First-principles data

K2 O6 Pb1 Rh2 (C2/m) was studied in HSE06 hybrid DFT, where its theoretical smallest direct band-gap energy Eg,dir equals 2.75 eV, its theoretical band gap with SOC equals 2.35 eV and its theoretical direct band gap with SOC equals 2.74 eV.
Ag1 F6 Li2 Pd1 (P1) was studied in HSE06 hybrid DFT, where its theoretical smallest direct band-gap energy Eg,dir equals 2.38 eV.
Within HSE06 hybrid DFT, K3U2Se6 (R-3c) is found to have a theoretical smallest direct band-gap energy Eg,dir of 1.43 eV.
Within HSE06 hybrid DFT, Cu2HgIn2S5 (C2221) is found to have a theoretical smallest direct band-gap energy Eg,dir of 0.97 eV and a theoretical band gap with SOC of 0.96 eV.
Ag1 Cl6 Rb3 Tl2 (C2/m) was studied in HSE06 hybrid DFT, where its theoretical smallest direct band-gap energy Eg,dir equals 4.53 eV, its theoretical band gap with SOC equals 4.33 eV and its theoretical direct band gap with SOC equals 4.36 eV.
As1 Ba1 Li2 P1 (I4mm) was studied in HSE06 hybrid DFT, where its theoretical smallest direct band-gap energy Eg,dir equals 1.01 eV and its theoretical band gap with SOC equals 0.81 eV.
Ho3 O3 Sb1 (C2/m) was studied in HSE06 hybrid DFT (remark: 4f levels left out), where its theoretical smallest direct band-gap energy Eg,dir equals 1.44 eV, its theoretical band gap with SOC equals 0.86 eV and its theoretical direct band gap with SOC equals 1.43 eV.
N12 P6 S1 Zn4 (I4̄3m) was studied in GW (G0W0@r2SCAN), where its theoretical smallest direct band-gap energy Eg,dir equals 6.45 eV, its Z factor at the valence band edge equals 0.80, its Z(CBM) equals 0.83, its theoretical band gap with SOC equals 6.26 eV and its theoretical direct band gap with SOC equals 6.44 eV.
Within HSE06 hybrid DFT, C₂₀H₁₂N₆O₂ (P2₁/c) is found to have a theoretical smallest direct band-gap energy Eg,dir of 3.13 eV and a theoretical band gap with SOC of 3.12 eV.
Within HSE06 hybrid DFT, Tl2NiCl2F2 (C2/m) is found to have a theoretical smallest direct band-gap energy Eg,dir of 4.13 eV and a theoretical band gap with SOC of 4.03 eV.
Within HSE06 hybrid DFT, RbFeF4 (Pmmn) is found to have a theoretical smallest direct band-gap energy Eg,dir of 4.87 eV.
Br1 Ca2 Cl3 (R3̄m) was studied in HSE06 hybrid DFT, where its theoretical smallest direct band-gap energy Eg,dir equals 6.21 eV and its theoretical band gap with SOC equals 6.16 eV.
C₁₇H₁₃NO₄Ti (P2₁) was studied in r2SCAN+rVV10, where its theoretical smallest direct band-gap energy Eg,dir equals 2.83 eV.
ZnPdPt2O6 (Cmmm) was studied in r2SCAN meta-GGA, where its theoretical smallest direct band-gap energy Eg,dir equals 1.02 eV and its theoretical band gap with SOC equals 1.01 eV.
Within HSE06 hybrid DFT, Cr1 O4 Sn1 (C2/m) is found to have a theoretical smallest direct band-gap energy Eg,dir of 1.91 eV and a theoretical band gap with SOC of 1.91 eV.
Within LAK, YCrO4 (I41/a) is found to have a theoretical smallest direct band-gap energy Eg,dir of 0.75 eV.
tetragonal strontium molybdate(VI) (using the r²SCAN-relaxed structure) was studied in G0W0@r2SCAN, plus r2SCAN's shift by spin-orbit coupling, where its theoretical smallest direct band-gap energy Eg,dir equals 6.22 eV.
Within LC-ωPBE, thallium arsenic selenide (R3m) (cell and ions relaxed in r2SCAN+rVV10) is found to have a theoretical smallest direct band-gap energy Eg,dir of 4.93 eV. Experimentally, it has a band gap of 1.3 eV.
Within HSE06 hybrid DFT, Ag4 As1 Cl1 Se4 (I4̄) is found to have a theoretical smallest direct band-gap energy Eg,dir of 1.43 eV and a theoretical band gap with SOC of 1.03 eV.
Hg1 Te3 Zn2 (Imm2) was studied in r2SCAN+rVV10, where its theoretical smallest direct band-gap energy Eg,dir equals 0.91 eV.
K2BaCr2O8 (R-3m) was studied in GW (G0W0@r2SCAN), where its theoretical smallest direct band-gap energy Eg,dir equals 5.78 eV, its Z factor at the valence band edge equals 0.75, its Z(CBM) equals 0.76, its theoretical band gap with SOC equals 5.58 eV and its theoretical direct band gap with SOC equals 5.77 eV.
Within HSE06 hybrid DFT, Ba2 In1 Sc1 Te5 (Cmc2₁) is found to have a theoretical smallest direct band-gap energy Eg,dir of 1.50 eV, a theoretical band gap with SOC of 1.23 eV and a theoretical direct band gap with SOC of 1.23 eV.
Within HSE06 hybrid DFT, matlockite-type barium bromide fluoride (P4/nmm) is found to have a theoretical smallest direct band-gap energy Eg,dir of 6.06 eV. In the lab, BaBrF (P4/nmm) shows an optical gap of 7.6 eV (excitation spectrum threshold).
Ca1 Fe1 O6 Si2 (C2/c) was studied in HSE06 hybrid DFT, where its theoretical smallest direct band-gap energy Eg,dir equals 3.62 eV.